formula	space group	case	theory	remark	result	observed
BeZn$_{3}$S$_{4}$ (110)	I$\bar{4}$2m, tetragonal	ZnBeS$_{2}$ termination above S, from the bulk band edges	HSE06	-	surface electron affinity (EA) 2.91 eV	-
CrAlZnO$_{4}$	Imma, orthorhombic	-	r²SCAN+U	-	energy above the ground-state hull 2 meV atom⁻¹; calculated density 5.01 g cm⁻³	-
Sc2NbZn	P4/mmm	-2.4% biaxial strain in the (100) plane	TPSS	-	D(E) averaged from about 0.2 eV below to about 0.2 eV above E$_{F}$ 0.877 states/eV per atom; mean Fermi velocity ⟨v$_{F}$⟩ 3.062 10⁵ m/s	-
CaB$_{5}$O$_{8}$(OH)·H$_{2}$O	P2$_{1}$/c, monoclinic	Li$_{Ca}$, at the chemical potential limit most favorable to the defect	r²SCAN+rVV10 with HSE06 band edges	further charges may be stable	defect formation energy ΔH$_{D}$,q (q = +1, E$_{F}$ = E$_{V}$) 2.19 eV; defect formation energy ΔH$_{D}$,q (q = 0, E$_{F}$ = E$_{V}$) 1.64 eV; defect formation energy ΔH$_{D}$,q (q = -1, E$_{F}$ = E$_{V}$) 3.63 eV	-
GaPd$_{2}$Ba (10$\bar{1}$0)	P6$_{3}$/mmc, hexagonal	t$_{film}$ = 7.6 Å	r²SCAN+SOC	doubtful: it includes the strain energy of another functional's geometry	surface energy γ 1.09 J m-2	-
PdRhNb$_{6}$	Pm$\bar{3}$, cubic	-	r2SCAN	-	real part of the relative permittivity at 633 nm -7.0; imaginary permittivity ε″ at 633 nm 36	-
wurtzite ZnO	P63mc	Li on Zn's site next to Mg on Zn's site	PBE0	a level of Li_Zn(0) may be missing; Li_Zn probably holds its hole too weakly here	binding energy of the complex for Li$_{Zn}^{0}$ + Mg$_{Zn}^{0}$ → (Li$_{Zn}$–Mg$_{Zn}$)$^{0}$ (> 0 is attractive) 0.00 eV	-
Al$_{4}$ZnPt$_{3}$Y$_{2}$	P$\bar{4}$m2, tetragonal	-	r2SCAN	-	electron occupation of the 3p subshell per aluminum atom 2.4; band center ε_3p − E$_{F}$ of occupied Al states -3.30 eV	-
In$_{15}$Ag$_{16}$HoSe$_{16}$S$_{16}$ (021)	C2, monoclinic	-	r2SCAN	-	surface energy γ 0.43 J m-2	-
TiSc$_{4}$N$_{5}$	I4/mmm, tetragonal	-	r2SCAN	-	Δ$_{SC}$ 0.088 meV; relative spread of the superconducting gap 350 %; London length λ$_{L}$ 65 nm; ξ 1000 nm; electronic heat capacity coefficient renormalised by electron-phonon coupling 5.1 mJ/(K² mol of formula units); electronic density of states N(E$_{F}$) for both spin directions 0.15 per eV per atom	-
BiKSTe	R3m, rhombohedral	-	LDA	-	single-crystal elastic constant C33 52.88 GPa; single-crystal elastic constant C44 23.89 GPa; ν$_{H}$ 0.260; longitudinal wave velocity of the polycrystalline aggregate 3.384 km s⁻¹; transverse elastic wave velocity in the polycrystal 1.929 km s⁻¹; Θ$_{D}$ (elastic) 205.2 K	-
CaBi7Ti6O24	P1	-	r2SCAN	-	mean Ca Bader volume 11.1 Å^3; mean Bi Bader volume 17.6 Å^3; mean Ti Bader volume 7.1 Å^3; mean O Bader volume 12.8 Å^3	-
ordered In$_{0.4}$Ga$_{0.6}$P	Imm2, orthorhombic	+1.6% (100) biaxial strain	WC	-	calculated E$_{g}$^dir 0.798 eV	In0.4Ga0.6P (alloy, F-43m): band gap = 1.85 eV (approximate; 30-35 nm film made by In ion implantation of GaP(111) and annealing)
In$_{2}$ZnMgCa$_{4}$	R$\bar{3}$m, rhombohedral	-	r2SCAN	-	L* 80; a* coordinate in CIELAB color space -6; b* value -3; chroma in the CIE L*a*b* colour space 7	-
Zn$_{3}$S$_{2}$Te	Imm2, orthorhombic	neutral S$_{Te}$, 30-site supercell	HSEsol	-	calculated largest eigenvalue gap in the neighborhood of the Fermi level 2.114 eV; calculated HOMO-LUMO energy gap ΔE$_{HL}$ 2.114 eV	-
PNF2	Cmc21	-	r²SCAN and r²SCAN+rVV10	-	maximum polar LO phonon wavenumber 1482 cm-1	-
β-TaON	P21/c	F on O's site, in the growth that favours it most	r²SCAN with HSE06 band edges	further charges may be stable	defect formation energy ΔH$_{D}$,q (q = +1, E$_{F}$ = E$_{V}$) -2.42 eV; defect formation energy ΔH$_{D}$,q (q = 0, E$_{F}$ = E$_{V}$) 0.69 eV	-
Ruddlesden-Popper Co$_{3}$Nd$_{4}$O$_{10}$	P2$_{1}$/c, monoclinic	-	HSE06	4f levels left out	calculated electronic band gap 0.00 eV	-
2H-AlAgO$_{2}$	-	N$_{O}$, in equilibrium with the host's decomposition products	r²SCAN with HSE06 band edges	-	defect formation energy ΔH$_{D}$,q (q = -1, E$_{F}$ = E$_{V}$) 6.44 eV	-
Zn$_{3}$Pd$_{2}$Ba$_{3}$	Cmcm, orthorhombic	neutral V$_{Zn}$, Zn-rich conditions	r2SCAN	-	defect formation enthalpy ΔH$_{f}$ 0.59 eV	-
C$_{4}$H$_{6}$N$_{8}$O$_{4}$	Fdd2, orthorhombic	-	r²SCAN+rVV10	-	energy separation between the two highest valence bands 0.00 eV	-
HoNiGa4	Cmcm	-	r2SCAN	-	interband ε$_{2}$ at 0.5 eV 70; interband ε$_{2}$ at 0.75 eV 55; interband ε$_{2}$ at 1 eV 37; interband ε$_{2}$ at 1.25 eV 34; interband ε$_{2}$ at 1.5 eV 32; interband ε$_{2}$ at 2 eV 27	-
BiAg$_{2}$SbTe$_{4}$	I$\bar{4}$m2, tetragonal	-	r²SCAN+rVV10	-	ρλ along the worst axis 104 ×10⁻¹⁶ Ω m²	-
BiZr$_{2}$Sc$_{2}$Sb	I4mm, tetragonal	in the Sc$_{2}$Ti$_{2}$BiSb lattice	PBEsol	without LO-TO splitting	highest-frequency Γ mode without LO–TO splitting 254 cm-1	-
glassy La$_{0.44}$Al$_{0.39}$Si$_{0.17}$O$_{1.58}$	-	-	r2SCAN	a learned potential made the glass	energy of formation per atom -3.379 eV per atom	-
Y$_{2}$BaF$_{8}$	C2/m, monoclinic	p-type carriers	HSE06+SOC	The holes are so heavy that they may hop rather than move in bands, which the calculation assumes	thermopower at 300 K for a doping level of 1e+18 cm⁻³ 760 μV K⁻¹; thermopower at 300 K for a doping level of 1e+19 cm⁻³ 562 μV K⁻¹; thermopower at 300 K for a doping level of 1e+20 cm⁻³ 365 μV K⁻¹; thermopower at 300 K for a doping level of 1e+21 cm⁻³ 180 μV K⁻¹	-
Au$_{2}$Mg$_{2}$Ca$_{3}$P$_{4}$	P$\bar{3}$m1, trigonal	-	PBEsol	-	single-crystal elastic constant C44 37.54 GPa; ν$_{H}$ 0.254; longitudinal wave velocity of the polycrystalline aggregate 5.039 km s⁻¹; transverse elastic wave velocity in the polycrystal 2.896 km s⁻¹; Θ$_{D}$ (elastic) 348.8 K	-
BiBa$_{2}$	I4/mmm, tetragonal	neutral V$_{Ba}$ (8-fold site), 30-atom host supercell, Bi-rich regime	r2SCAN	-	defect formation enthalpy ΔH$_{f}$ -1.22 eV	-
Ga$_{2}$ZnIrSr	P4/mmm, tetragonal	-	r2SCAN	metallic, and in good metals electrons carry most of the heat	ratio of bulk modulus to shear modulus 2.71; P-wave velocity V$_{P}$ 4.18 km s⁻¹; transverse sound velocity 2.08 km s⁻¹; average sound speed v$_{avg}$ 2.33 km s⁻¹; θ$_{D}$ 247 K; minimal lattice thermal conductivity (k$_{min}$) 0.59 W/m·K	-
LaPO4	P21/c	-	r2SCAN	-	r2SCAN phonon thermal conductivity in the a direction at 300 K from Boltzmann transport theory 4.27 W/m·K; lattice thermal conductivity along the b axis at 300 K (BTE, r2SCAN) 3.15 W/m·K; κ$_{ph}$ ∥ c (300 K, BTE, r2SCAN) 3.73 W/m·K; phonon mean-free-path at a normalised accumulated thermal conductivity of 0.5 at 300 K (Peierls–Boltzmann equation, r²SCAN) 20.6 nm; direction-averaged phonon thermal conductivity of the isotopically pure crystal at 300 K from the Boltzmann transport equation with r2SCAN 3.45 W/m·K; 4ph scattering rate Γ$_{4ph}$ normalised by the total rate for heat-carrying modes at 300 K (BTE with r2SCAN force constants) 8.0 %	thermal conductivity = 3.61 W/(m K) (polycrystal, 298 K, from thermal diffusivity)
AgCu$_{4}$Sb	F$\bar{4}$3m, cubic	-	r2SCAN	-	compression modulus 121 GPa	-
Cu2U3O8(CO3)2(OH)2·4H2O	P-1	-	r²SCAN+U+rVV10	-	magnetic polarization J 0.057 T	-